[DFT-r2SCAN] NaZnCoH6 [P312] (remark: without LO-TO splitting): highest zone-center phonon frequency = 1901 cm-1
[DFT-r2SCAN] Mg2STe4Zn3 [R3m, #160] (remark: without LO-TO splitting): highest zone-center phonon frequency = 361 cm-1
[DFT-r2SCAN] ZnSeO4 [Pnma] (remark: has imaginary modes; without LO-TO splitting): highest zone-center phonon frequency = 917 cm-1
[DFT-PBEsol] Ge3SiTa4Ti4 [Amm2, #38], under biaxial strain of +2.4% in the (100) plane, other dimensions fixed (remark: without LO-TO splitting): highest zone-center phonon frequency = 336 cm-1
[SevenNet-0 (machine-learned potential)] Cr2Ti3 [R-3m, #166] (remark: doubtful: it relaxed to a cell whose proportions differ from the given one's by over 8%; without LO-TO splitting): highest zone-center phonon frequency = 249 cm-1
[DFT-r2SCAN] Zn2Ge2Bi3As [C2] (remark: without LO-TO splitting): highest zone-center phonon frequency = 232 cm-1
[r2SCAN+rVV10] PtSSe [P21/m, #11] (remark: without LO-TO splitting): highest zone-center phonon frequency = 323 cm-1
[DFT-r2SCAN] Al4AsN2P [R3m, #160] (remark: without LO-TO splitting): highest zone-center phonon frequency = 730 cm-1
[DFT-r2SCAN] cubic FOY [F-43m, #216] (remark: without LO-TO splitting): highest zone-center phonon frequency = 434 cm-1
[DFT-HSE06] LiNbO3 [Pna21, #33] (remark: without LO-TO splitting): highest zone-center phonon frequency = 925 cm-1; vs experiment: LiNbO3 (R-3): highest zone-centre phonon = 738 cm⁻¹ (powder, Raman scattering)
[HSE06+D3] Br2ICl [C2/m], -3% biaxial strain in the (001) plane (remark: without LO-TO splitting): highest zone-center phonon frequency = 279 cm-1
[MACE-MPA-0+D3(BJ) (machine-learned potential)] C5H5N3O [P-1], at 4 GPa (remark: without LO-TO splitting): highest zone-center phonon frequency = 3530 cm-1